{"compound": "In7ZnSr2", "space_group": "P-4m2", "method": "r²SCAN", "volume-normalised absorption cross-section of a small spherical particle in water over 400–700 nm [μm²/μm³]": 11, "volume-normalised absorption cross-section of a small spherical particle in water over 700–1350 nm [μm²/μm³]": 4.8}
{"compound": "Mo3InSe3", "space_group": "P6_3/m", "method": "r²SCAN", "compression modulus [GPa]": 40}
{"compound": "CmPo2O5Br", "space_group": "I4/mmm", "method": "r²SCAN", "theoretical Eg [eV]": 2.46}
{"compound": "Zn2Mn6CN", "space_group": "P4/mmm", "method": "r²SCAN", "volume-normalised absorption cross-section of a small spherical particle in water over 400–700 nm [μm²/μm³]": 15, "volume-normalised absorption cross-section of a small spherical particle in water over 700–1350 nm [μm²/μm³]": 6.2}
{"compound": "LaMgCuIn", "space_group": "F-43m", "method": "r²SCAN", "DOS at the Fermi level [per eV per atom]": 0.41}
{"compound": "GaSe (010)", "space_group": "Iba2", "method": "r²SCAN+rVV10", "E_vac − E_VBM [eV]": 5.50, "experiment": "GaSe (P-6m2): surface ionisation energy = 5.4 eV (ultraviolet photoemission in ultrahigh vacuum)"}
{"compound": "Al2Mn", "space_group": "P4/mmm", "method": "r²SCAN", "volume per atom [Å^3/atom]": 16.3}
{"compound": "AlRhIrTi", "space_group": "I-4m2", "method": "r²SCAN", "lowest Γ-point phonon frequency excluding acoustic modes (imaginary reported as negative) [cm-1]": 141.6}
{"compound": "rutile SnO2", "space_group": "P4_2/mnm", "method": "MS-PBEl", "total energy with respect to the Cc structure [meV atom⁻¹]": -375.6}
{"compound": "Sn3BiTe6", "space_group": "P2_1/m", "method": "r²SCAN+rVV10", "E_f [eV/atom]": -0.20}
{"compound": "Nb2TiO4", "space_group": "Amm2", "method": "r²SCAN+U", "ρ [g/cm³]": 5.89, "energy relative to competing phases [meV atom⁻¹]": 46, "electronic DOS g(EF) [per eV per atom]": 0.11}
{"compound": "Ga2PtNiLa", "space_group": "P4/nmm", "method": "r²SCAN", "ρλ product along the least favorable axis [×10⁻¹⁶ Ω m²]": 33.3}
{"compound": "Tb2LaK3Se6", "space_group": "C2/m", "method": "r²SCAN+rVV10", "electron effective mass m* [mₑ]": 0.57}
{"compound": "MnPO4F", "space_group": "P-1", "method": "r²SCAN+U", "Curie transition temperature [K]": 46, "mean-field estimate of the ordering temperature [K]": 67, "Curie–Weiss temperature [K]": 67, "width of the magnon spectrum [meV]": 23, "spin-wave exchange stiffness D [meV Å²]": 32, "magnetic exchange stiffness (Aex) [pJ/m]": 0.50}
{"compound": "Hf3MnAl3Ge2", "space_group": "P-62m", "method": "r²SCAN", "principal EFG component Vzz at the Hf site [×10²¹ V/m²]": -11.0, "asymmetry parameter of the electric field gradient at Hf": 0.42, "absolute value of the nuclear quadrupole coupling constant of hafnium [MHz]": 894, "highest Hf NQR frequency [MHz]": 188, "principal EFG component Vzz at the Al site [×10²¹ V/m²]": -2.89, "asymmetry parameter of the electric field gradient at Al": 0.10}
{"compound": "Si-I", "system": "C_Si-As_Si pair", "method": "HSE06", "remark": "shallow levels aren't counted", "highest charge state in which the defect is stable [e]": 1, "most negative thermodynamically stable charge state [e]": -1}
{"compound": "SrAu4In", "space_group": "F-43m", "method": "rev-vdW-DF2", "DOS within ~0.2 eV of EF [states/eV per atom]": 0.583}
{"compound": "Ga2Bi2BaO7", "space_group": "C2", "method": "r²SCAN", "remark": "signs depend on the cell's orientation", "Pockels tensor component r22 [pm/V]": 3.48, "Pockels tensor component r41 [pm/V]": 1.50, "Pockels tensor component r43 [pm/V]": 1.40, "Pockels tensor component r52 [pm/V]": 1.32, "Pockels tensor component r32 [pm/V]": 1.03, "Pockels tensor component r12 [pm/V]": -0.91}
{"compound": "AlPS4", "space_group": "I-4", "method": "PBEsol", "electron effective mass m* [mₑ]": 0.71}
{"compound": "RuNb4", "space_group": "I4/m", "method": "r²SCAN", "DOS within ~0.2 eV of EF [states/eV per atom]": 0.637}
{"compound": "Al2AgCuC2O2Cl8", "space_group": "P1", "system": "under uniaxial strain of +0.75% in the [010] direction", "method": "HSE06+BSE", "binding energy of the lowest Q = 0 exciton [eV]": 3.074, "EX (lowest bright state) [eV]": 3.619}
{"compound": "Ga4LaCa", "space_group": "Immm", "method": "r²SCAN", "Im ε_inter at ħω = 0.5 eV": 21, "Im ε_inter at ħω = 0.75 eV": 38, "Im ε_inter at ħω = 1 eV": 30, "Im ε_inter at ħω = 1.25 eV": 28, "Im ε_inter at ħω = 1.5 eV": 23, "Im ε_inter at ħω = 2 eV": 15}
{"compound": "Ga7InTe4S4", "space_group": "P3m1", "system": "point defect I_Te (site 2 of 4), substituted fraction x = 1/12", "method": "r²SCAN+D3(BJ)", "ΔE_sub [eV]": 0.78}
{"compound": "NiSrBN", "space_group": "P4/nmm", "method": "r²SCAN", "E_f [eV/atom]": -0.83}